Simulation summary

rhombohedral NaCeTe2 (space group R-3m) by r²SCAN+rVV10 shifted to the HSE06 gap → refractive index at 589 nm (across c) 2.64, refractive index at 589 nm (along c) 2.47
Ba6PS2I3 (space group C2/m) by r²SCAN+rVV10 → field gradient Vzz (P) 0.89 ×10²¹ V/m², field gradient's asymmetry (P) 0.04, field gradient Vzz (S) 0.69 ×10²¹ V/m², field gradient's asymmetry (S) 0.07, quadrupole coupling size (S) 1.16 MHz, highest NQR line (S) 0.581 MHz
half-Heusler ErAuSn (space group F-43m), at 600 K by r²SCAN → frequency below which heat is carried (50%) 45 cm-1, frequency below which heat is carried (90%) 114 cm-1
LaAuO3 (space group Pbcm) by r²SCAN → electron mass (along c) 1.5 m_e, electron mass (along a) 5.3 m_e, electron mass (along b) 17 m_e
triclinic MnGa2TeS3 (space group P1) by r²SCAN shifted to the HSE06 gap → refractive index at long wavelengths 2.45, electronic permittivity 6.00, refractive index at 589 nm 2.61, birefringence at long wavelengths 0.052, birefringence at 589 nm 0.063, Abbe number 11
orthorhombic MgSiN2 (space group Pna21) by ensemble Monte Carlo (on r²SCAN's valleys corrected by HSE06) → mean velocity of electrons over their first 50 nm at 100 kV/cm 1.35 10⁷ cm/s, drift velocity of electrons at 100 kV/cm 1.44 10⁷ cm/s
monoclinic Ce6Ru2Hg (space group C2/m) by r²SCAN → resistivity times mean free path along worst axis 36.5 ×10⁻¹⁶ Ω m²
m-ZrO2, zirconium vacancy paired with a tantalum atom occupying a zirconium lattice site by HSE06 (remark: v_Zr can rearrange into a lower defect) → binding energy (positive if they attract) (Fermi level at mid-gap) 1.04 eV, binding energy (positive if they attract) (Fermi level at the conduction band's bottom) 0.40 eV
trigonal KTlCdF6 (space group P312) by r²SCAN → formation energy -2.39 eV/atom
tetragonal Li6MoN4 (space group P42/nmc) by r²SCAN → mean Bader charge (Li) 0.86 e, mean Bader charge (Mo) 2.13 e, mean Bader charge (N) -1.83 e
orthorhombic NbTaWMo (space group Pmmm) by rSCAN → density of states within about 0.2 eV of the Fermi level 0.637 states/eV per atom, mean Fermi velocity 7.301 10⁵ m/s
rhombohedral BaMg2Ag4Zn(11-20) (space group R-3m), 11.5 Å film by HSE06 → density of states within about 0.2 eV of the Fermi level 0.435 states/eV per atom
orthorhombic Mg14CoVO16 (space group Pmmm) by r²SCAN+U → hole mass (along c) 25 m_e
WRh5Zn4 (space group P4/mmm) by r²SCAN → formation energy -0.38 eV/atom
tetragonal SrAu2GaGe (space group P4/nmm) by r²SCAN → mean Bader basin volume (Sr) 18.7 Å³, mean Bader basin volume (Au) 25.9 Å³, mean Bader basin volume (Ga) 17.0 Å³, mean Bader basin volume (Ge) 19.0 Å³
C2S7Cl6 (space group P-1) by r²SCAN+rVV10 → hole mass (at 18° from b) 3.3 m_e, hole mass (at 11° from a) 4.8 m_e
YAP (YAlO3) by HSE06 → volume 10.1 Å³/atom; vs experiment: YAlO3 (P63/mmc): volume = 12.34 Å³/atom (diffraction)
CdI2-type SiS2 by LDA → formation energy -0.74 eV/atom; vs experiment: SiS2 (Ibam): formation enthalpy = -250.6 kJ/mol (298 K)
Si2GeSn (space group R-3m) by PBEsol → lowest optical phonon at the zone centre (negative if imaginary) 49.80 cm⁻¹
rhombohedral CaMg2Al9 (space group R-3m) by r²SCAN → resistivity times mean free path along worst axis 12.3 ×10⁻¹⁶ Ω m²
orthorhombic Ca2YSe3 (space group Immm) by r²SCAN+rVV10 → formation energy -2.22 eV/atom
tetragonal CaLaPd5Ge2 (space group P4/mmm) by r²SCAN → unscreened plasma energy of free electrons 4.08 eV, least unscreened plasma energy over polarisations 3.59 eV, lowest plasmon 12.50 eV, sunlight absorbed by an opaque piece 42 %, daylight through a 10 nm film 24 %, width of hyperbolic range 0.00 eV
orthorhombic Ba2CoTaO6 (space group Immm) by r²SCAN+U → density 7.66 g/cm³
NaLaSn2(P2S6)2 (space group P1), gap: HSE06, wavelength: 1550, thickness: 500 by r²SCAN → computed Kane energy of the transition across the least direct gap 0.05 eV